PET-OMat-S (machine-learned potential) gives Nb2GaC (niobium gallium carbide) (space group R3m) an atomic volume of 14.7 Å³ per atom. r2SCAN-L predicts that N4 Ru1 Ta3 (space group P-3m1) has an atomic volume of 10.7 Å³ per atom. HSE06+D3 gives GaSe (space group Pnnm) an atomic volume of 21.7 Å³ per atom. As measured, GaSe (P63/mmc) has a volume of 24.24 Å³/atom (diffraction). DFT (LDA) predicts that Sc2Se2Te (space group Immm) (+0.5% biaxial strain in the (001) plane) has an atomic volume of 25.2 Å³ per atom. DFT-r2SCAN gives B1 Ni4 Y1 (space group P6/mmm) (at 7.5 GPa) an atomic volume of 11.7 Å³ per atom. DFT-PBEsol predicts that BaSrAg2Te2F2 (space group P4mm) has an atomic volume of 22.9 Å³ per atom. DFT-PBEsol gives Al2 As1 P1 (space group P3m1) an atomic volume of 21.7 Å³ per atom. DFT-PBEsol predicts that N4 Nb3 Ta6 Tl3 (space group P63/mcm) has an atomic volume of 15.4 Å³ per atom. DFT-r2SCAN predicts that In2 Nb1 Ti5 (space group I4/mmm) has an atomic volume of 18.4 Å³ per atom. r2SCAN+U predicts that CoO2 (cobalt dioxide) (space group Ia-3) has an atomic volume of 15.5 Å³ per atom. As measured, CoO2 (Cm) has a volume of 10.12 Å³/atom (diffraction). DFT-PBEsol gives Be1 Cd2 Te5 Zn2 (space group Imm2) an atomic volume of 29.0 Å³ per atom. PET-OMAD-S (machine-learned potential) predicts that ZnInN (space group P4/nmm) has an atomic volume of 14.8 Å³ per atom. DFT (LDA) predicts that As1 Ga1 In3 P1 Sb2 (space group Cm) has an atomic volume of 28.3 Å³ per atom. DFT-r2SCAN gives CsCl-type CsI (space group Pm-3m) an atomic volume of 49.1 Å³ per atom. When it is measured, the volume is 47.62 Å³/atom (diffraction). DFT-r2SCAN predicts that As4 Pd3 Sn1 Sr2 (space group P-4m2) has an atomic volume of 21.5 Å³ per atom. r2SCAN+rVV10 predicts that Al1 Cu1 Hg2 S4 (space group I-4) has an atomic volume of 21.5 Å³ per atom. r2SCAN+U+rVV10 predicts that TiRuCl6 (space group P31m) has an atomic volume of 23.2 Å³ per atom. DFT-PBEsol predicts that NiPtCuAl3 (space group Pmm2) (at 2.5 GPa) has an atomic volume of 15.5 Å³ per atom. DFT (LDA) predicts that B2 N1 Sb1 (space group R3m) has an atomic volume of 11.6 Å³ per atom. MACE-MPA-0 (machine-learned potential) predicts that As1 Ca1 Cd1 H1 (space group P63mc) (uniaxial strain ε = +1.5% along [11-20]) has an atomic volume of 20.8 Å³ per atom. MACE-MPA-0 (machine-learned potential) gives Al3GaN4 (space group Amm2) an atomic volume of 11.4 Å³ per atom. BEEF-vdW gives Cd1 Hg1 Mg2 Te4 (space group I-4) an atomic volume of 36.3 Å³ per atom. r2SCAN+D3(BJ) predicts that CF2OS (space group P21/c) has an atomic volume of 15.3 Å³ per atom. DFT-r2SCAN gives Y3Rh2 (space group R-3) an atomic volume of 23.4 Å³ per atom. DFT (LDA) predicts that Ag3 Sc1 Zn8 (space group P3m1) has an atomic volume of 14.4 Å³ per atom. DFT-r2SCAN predicts that epsilon-Cu3Sn (space group Cmcm) has an atomic volume of 14.0 Å³ per atom. In experiments on Cu3Sn (Cmcm), the volume is 14.27 Å³/atom (293 K, diffraction). r2SCAN+rVV10 gives Bi5 Sn3 Tb1 (space group P4/nmm) an atomic volume of 31.9 Å³ per atom. DFT-r2SCAN gives Se7 Si2 Y2 (space group C2/m) an atomic volume of 28.4 Å³ per atom. DFT-r2SCAN predicts that CrNi2Ir (space group I-4m2) has an atomic volume of 11.9 Å³ per atom. PET-OMat-S (machine-learned potential) gives C2 Nb1 Ti1 (space group R3m) an atomic volume of 11.1 Å³ per atom. r2SCAN+D3(BJ)-ATM+SOC gives C12H6S6 (space group C2/c) an atomic volume of 13.9 Å³ per atom. DFT-r2SCAN gives perovskite-type GdRh3B an atomic volume of 14.7 Å³ per atom. When it is measured, the volume is 14.64 Å³/atom (diffraction).